First-principles data

Crystal & Space group & System & measured & Method & Remark & Result \\
\hline
hexagonal CCu$_4$SSr & P$\bar{6}$m2, hexagonal & - & - & r²SCAN & - & density 5.294 g/cm³; mean distance to the nearest neighbour 2.095 Å; lattice constant a 4.584 Å; lattice constant c 6.652 Å; mean distance from the Cu site to its first shell of neighbours 2.746 Å \\
cubic Mg$_{23}$SY$_6$ & Fm$\bar{3}$m, cubic & - & - & r²SCAN & - & bulk modulus 45 GPa \\
tetragonal Cu$_2$InSe$_4$Zn & I$\bar{4}$2m, tetragonal & - & - & r²SCAN & - & resistivity times mean free path along worst axis 26.8 ×10⁻¹⁶ Ω m² \\
orthorhombic AlAu$_3$Zn & Cmcm, orthorhombic & - & - & r²SCAN & - & states at Fermi level with spin-orbit coupling 0.24 per eV per atom \\
hexagonal AgBiSr & P6$_3$/mmc, hexagonal & - & volume = 29.10 Å³/atom (diffraction) & r²SCAN & - & volume 30.3 Å³/atom \\
rhombohedral Fe$_4$RuSi$_5$ & R$\bar{3}$m, rhombohedral & - & - & GGA-PBEsol & - & density 7.22 g/cm³; energy above competing phases 37 meV/atom; states at Fermi level 0.14 per eV per atom \\
hexagonal H$_2$Ni$_2$Th & P6/mmm, hexagonal & - & - & r²SCAN & - & absorption of a small sphere in water (400 to 700 nm) 22 μm²/μm³; absorption of a small sphere in water (700 to 1350 nm) 4.3 μm²/μm³ \\
orthorhombic Ba$_2$O$_5$Sc$_2$ & Ima2, orthorhombic & - & - & r²SCAN & - & energy above hull 33 meV/atom; cohesive energy 6.33 eV/atom; density 5.03 g/cm³ \\
Sc3Ni2Zn9 & Immm & - & - & phonons alone in r2SCAN, at 300 K & - & mean free path of electrons at 300 K in r2SCAN, with any correction for spin-orbit coupling 4.0 nm; phonon-limited resistivity at 300 K 37.49 μΩ cm \\
monoclinic IOU & C2/m, monoclinic & - & - & r2SCAN+rVV10 & - & layer electron affinity 3.43 eV; layer thickness between outermost nuclei 7.31 Å; layer strain when freed 0.0 %; layer spacing in the crystal 10.21 Å; shortest contact between layers 4.11 Å \\
HfCuSi & Pnma & - & - & r²SCAN & - & shear modulus 95 GPa; Young's modulus 239 GPa \\
TiZnTeO$_6$ & P$\bar{3}$1c, No. 163 & at 300 K & - & r²SCAN & - & lattice thermal conductivity within one 100 nm grain (a) 3.0 W/(m K); lattice thermal conductivity within one 100 nm grain (b) 3.0 W/(m K); lattice thermal conductivity within one 100 nm grain (c) 2.4 W/(m K) \\
Sc2IrPd & Fm-3m & - & - & r²SCAN & - & interband ε2 (3 eV) 7.0; interband ε2 (5 eV) 15 \\
cubic AuGaHgY & F$\bar{4}$3m, cubic & - & - & WC & - & energy of formation -0.55 eV/atom \\
pyrite-type ruthenium disulfide & Pa$\bar{3}$, cubic & p-type transport & - & r2SCAN + SOC & The undoped crystal's own electrons and holes change the coefficient by 10 μV/K or more up to 10¹⁸ per cm³ at 600 K and up to 10¹⁹ at 900 K, and the second set's often at heavier doping and lower temperature too. Those values, of which some even have their sign reversed, hang on the gap, and on giving electrons and holes the same relaxation time. r2SCAN usually makes a gap too narrow. HSE06 gives these bands a gap of 1.72 eV & Seebeck coefficient at 600 K (doping 1e+18 per cm³) 836 μV/K; Seebeck coefficient at 600 K (doping 1e+19 per cm³) 672 μV/K; Seebeck coefficient at 600 K (doping 1e+20 per cm³) 475 μV/K; Seebeck coefficient at 600 K (doping 1e+21 per cm³) 281 μV/K \\
a-(HfO$_2$)$_{0.719}$(SiO$_2$)$_{0.24}$(Y$_2$O$_3$)$_{0.042}$ & - & - & - & r2SCAN+rVV10 & a learned potential made the glass & density 7.512 g/cm³; Young's modulus 115.433 GPa; mean coordination of the cations 5.790; mean bond length 2.043 Å; formation energy -3.548 eV/atom \\
BiF3 & Cmcm & - & - & r²SCAN & - & electrons per atom (filled shells, Bi 6s) 1.9; band centre from the valence band top (filled shells, Bi 6s) -6.78 eV; electrons per atom (filled shells, Bi 6p) 0.9; band centre from the valence band top (filled shells, Bi 6p) -3.64 eV; electrons per atom (filled shells, F 2p) 5.6; band centre from the valence band top (filled shells, F 2p) -2.28 eV \\
Gd$_x$Ho$_{1-x}$TaO$_4$ (x = 0.25) & P2/c, monoclinic & random solid solution & - & r²SCAN & - & mixing energy 1.1 meV/atom; interaction parameter 0.037 eV per shared site; net spin moment without the 4f moments of Ho 0.00 μB/atom; density 9.24 g/cm³; volume above Vegard's law 0.0 % \\
rhombohedral Ca$_2$GeNi$_3$ & R$\bar{3}$m, rhombohedral & - & - & r²SCAN & - & electrons per atom (filled shells, Ni 3d) 9.0; band centre from the Fermi level (filled shells, Ni 3d) -1.78 eV; electrons per atom (filled shells, Ge 4s) 1.6; band centre from the Fermi level (filled shells, Ge 4s) -9.27 eV; electrons per atom (filled shells, Ge 4p) 3.6; band centre from the Fermi level (filled shells, Ge 4p) -3.50 eV \\
monoclinic CaIr$_4$La$_5$ & C2/m, monoclinic & - & - & r²SCAN & - & elastic constant (C46) 1.0 GPa \\
Fe2BP3O12 & P63/m & - & - & r2SCAN+U & - & net moment 0.00 μB/atom \\
Mo3Mn & Cmmm & - & - & GGA-PBEsol & - & lowest optical phonon at the zone centre (negative if imaginary) 115.5 cm⁻¹ \\
monoclinic Li$_3$PuS$_6$Y$_2$ & C2/m, monoclinic & - & - & r²SCAN & - & energy above hull 6 meV/atom; cohesive energy 4.88 eV/atom; density 4.22 g/cm³; formation energy with spin-orbit coupling -2.043 eV/atom \\
rhombohedral Br$_8$Fr$_3$Mn$_2$ & R$\bar{3}$m, rhombohedral & - & - & r2SCAN+U+rVV10 & - & calculated whole band gap of the insulating spin 4.83 eV \\